DFT results

Formula & Symmetry & System & Theory & Remark & Result & measured \\
\hline
cubic Mg$_3$Cu$_3$Bi$_4$ & P$\bar{4}$3m & - & r2SCAN & doubtful & density of states N(E) averaged over approximately E$_F$ ± 0.2 eV 0.374 states/eV per atom & - \\
tetragonal BaPt$_2$Sb$_2$ & P4/nmm & - & r2SCAN & - & ρ 10.5 g/cm3 & - \\
RbK2VSe3S & Pnma & - & r²SCAN+rVV10 & - & ρ 3.34 g/cm3; signed distance to the hull of all other phases (positive above) -12 meV atom⁻¹; atomisation energy per atom 3.66 eV/atom & - \\
orthorhombic PuCoAl & Amm2 & - & r2SCAN & - & size of the spin moment per plutonium atom with spin-orbit interaction included 4.31 μB & - \\
La8NSe4S3 & R-3m & - & r²SCAN+rVV10 & - & La 5d PDOS at E$_F$ (states/eV/La atom) 0.66; La 4f PDOS at E$_F$ (states/eV/La atom) 0.14; N 2p PDOS at E$_F$ (states/eV/N atom) 0.052; Se 4p PDOS at E$_F$ (states/eV/Se atom) 0.073; S 3p PDOS at E$_F$ (states/eV/S atom) 0.041 & - \\
tetragonal LiBiF$_4$(001) surface & I4$_1$/a & top layer 2 F, then LiBi, from the bulk band edges & HSE06 & - & surface electron affinity χ 2.8 eV & - \\
LaPt2Al2 & P4/nmm & (104) surface & r2SCAN & - & γ$_{surf}$ 1.4 J m-2 & - \\
ScAg2Zn3 & P6/mmm & - & TM & - & ΔH$_f$ -0.2 eV/atom & - \\
orthorhombic Ba$_2$HfS$_4$ & Pnma & - & r²SCAN+rVV10 & - & average Bader charge of Ba 1.53 e; average Bader charge of Hf 2.05 e; average Bader charge of S -1.28 e & - \\
B-Ta2O5 & C2/c & - & r2SCAN & - & bulk modulus 139 GPa & - \\
CoPtRuO6 & P-31c & - & r²SCAN+U & - & slope of ln(magnetic moment) vs. ln(volume) 1.32; K 139 GPa & - \\
KAlAs2O7 & P-1 & - & r2SCAN & - & K a-axis RMS displacement at 298 K 0.186 Å; √⟨u_b²⟩ of K at 298 K 0.193 Å; rms displacement of K along c at 298 K 0.235 Å; Al a-axis RMS displacement at 298 K 0.071 Å; √⟨u_b²⟩ of Al at 298 K 0.068 Å; rms displacement of Al along c at 298 K 0.075 Å & - \\
triclinic SrFe(CO$_3$)$_2$ & P$\bar{1}$ & - & r²SCAN+U shifted to the HSE06 gap & - & optical absorption coefficient for vertical transitions at a wavelength of 589 nm 0.00 per μm; ideal solar cell efficiency η (thickness L = 0.5 μm, direct absorption) 0.0 % & - \\
rhombohedral FrRb$_2$Ag$_3$Sb$_2$ & R$\bar{3}$m & - & HSE06 & - & a-axis length 6.570 Å; lattice parameter c 23.25 Å; ρ 5.507 g/cm3; mean NN distance 3.168 Å & - \\
rutile-type WO$_2$(221) surface & - & - & r2SCAN & - & γ$_{surf}$ 1.6 J m-2 & - \\
monoclinic ScAl$_3$O$_6$ & C2/m & - & r2SCAN & - & ΔH$_f$ -3.4 eV/atom & - \\
rhombohedral La$_3$In$_3$Sc$_2$O$_{12}$ & R3 & - & r2SCAN & - & effective mass of electrons 0.45 mₑ & - \\
4Hb-TaS$_2$ & P6$_3$/mmc & +1.5% isotropic strain within the (0001) plane & r²SCAN+D3(BJ) & - & volume 20 Å^3/atom & unstrained TaS2 (Fmm2): volume 35.06 Å³/atom (diffraction) \\
tetragonal LuB$_2$C$_2$(001) surface & P4/mbm & top layer a half-occupied layer of Lu, then B$_2$C$_2$ & r2SCAN & - & electron work function 3.6 eV & - \\
monoclinic NpPO$_4$ & P2$_1$/c & - & r²SCAN+U & - & net magnetic moment μ 0.3 Bohr magnetons per atom & - \\
Li$_2$S(111) [Fm$\bar{3}$m]/MnTe(0001) [P6$_3$/mmc] interface & - & - & r²SCAN+rVV10 & - & work of separation 0.190 J m-2; d$_{min}$ (film–substrate) 3.26 Å; interfacial dipole energy -0.162 eV & - \\
La3SiSb & Cmmm & - & r²SCAN+rVV10 & - & net magnetic moment μ 0.0 Bohr magnetons per atom & - \\
tetragonal Sr$_2$Zn$_3$AlSi$_4$ & P$\bar{4}$m2 & - & r2SCAN & - & mean Bader basin volume V$_{Bader}$ of Sr 18.3 Å³; mean Bader basin volume V$_{Bader}$ of Zn 16.3 Å³; mean Bader basin volume V$_{Bader}$ of Al 9.6 Å³; mean Bader basin volume V$_{Bader}$ of Si 24.8 Å³ & - \\
BaMnGe2Cl8 & P-1 & - & HSE06 & - & maximum magnitude of the atomic-sphere moment μ(Mn) 4.45 μB & - \\